Simulation summary

- Si(111) covered by Co₂Si: DFT-r2SCAN interface energy 0.0620 J/m²
- PbFe3(P2O7)2 in P21/c: r2SCAN+U magnetic moment 0.00 μB/atom
- HfYB₄ in No. 191, superlattice with a 1 + 1 repeat: DFT-r2SCAN resistivity times mean free path, ρλ (along c) 15.49 10⁻¹⁶ Ω m²
- Pt₈LaCa₃ in No. 160: DFT-r2SCAN bulk modulus 149 GPa
- SrSbS₂F in No. 2, strontium antisite on the antimony site, site multiplicity 2, Wyckoff letter i, coordinates 0.27, 0.6, 0.63: r2SCAN+rVV10 with HSE06 band edges zero phonon line (electron capture at charge 0) 1.12 eV, relaxation energy (electron capture at charge 0) 1.09 eV, mean phonon energy (electron capture at charge 0) 20 meV, lower bound on the Huang Rhys factor (electron capture at charge 0) 54.8, classical barrier to nonradiative capture (electron capture at charge 0) 0.00 eV
- InPt₃Sb₂ in No. 63: DFT-r2SCAN field gradient Vzz (In) 7.89 ×10²¹ V/m², field gradient's asymmetry (In) 0.47, quadrupole coupling size (In) 147 MHz, highest NQR line (In) 24.1 MHz
- Ga₃NPAs in No. 8, sulfur on the arsenic site (site 1 of 2), 1 out of 6: DFT-PBEsol density of states within about 0.4 eV of the Fermi level 0.093 states/eV per atom
- ordered Hf₀.₅Zr₀.₅O₂ in No. 65: MS2 computed band gap 3.94 eV
- V₂CaO₆ in No. 21: DFT-r2SCAN formation energy -2.78 eV/atom [experiment: V2CaO6 (C2/m): formation enthalpy -2329 kJ/mol (298 K, Kubaschewski's thermochemical tables)]
- AgCoRuF6 in P-31c: r2SCAN+U field gradient Vzz (Ru) 17.9 ×10²¹ V/m², field gradient's asymmetry (Ru) 0.00, quadrupole coupling size (Ru) 199 MHz, highest NQR line (Ru) 59.7 MHz, field gradient Vzz (F) -9.83 ×10²¹ V/m², field gradient's asymmetry (F) 1
- YbSiN2 in P21/c: r2SCAN shifted to the HSE06 gap + spin-orbit coupling computed onset above band gap 0.07 eV, onset of direct absorption at 10 per μm 2.61 eV, direct absorption at 589 nm 0.00 per μm, efficiency of an ideal solar cell 0.5 μm thick by direct absorption 13.6 %
- P3221 SiO2(01-11) on F-43m CdS(110): r2SCAN+rVV10 shortest distance across 2.03 Å
- Bi₂SiO₅ in No. 15: DFT-r2SCAN elastic constant (C44) 31.2 GPa, elastic constant (C55) 46.9 GPa, elastic constant (C66) 29.6 GPa, elastic constant (C15) 7.9 GPa, elastic constant (C25) 21.0 GPa, elastic constant (C35) 10.7 GPa
- In4GaN5 in Imm2: DFT-PBEsol lowest optical phonon at the zone centre (negative if imaginary) 75.88 cm⁻¹, mean lattice thermal conductivity at 300 K 54.14 W/(m K), mean lattice thermal conductivity at 300 K with a single isotope of each element 55.04 W/(m K) [experiment: In0.80Ga0.20N (alloy, P63mc): thermal conductivity 5.3 W/(m K) (film, 723 nm, 295 K, time-domain thermoreflectance)]
- MnIr8 in I4/mmm, Fe substituting for Ir (next to 10 Ir and 2 Mn), 1 in 24: DFT-PBEsol density of states within about 0.4 eV of the Fermi level 0.937 states/eV per atom, spin polarisation near the Fermi level 5.49 %, largest spin moment on one atom 2.011 μB
- Al₁₃Cr₄Si₄ in No. 216: DFT-r2SCAN magnetisation 0.083 T, spin polarisation at Fermi level -24 %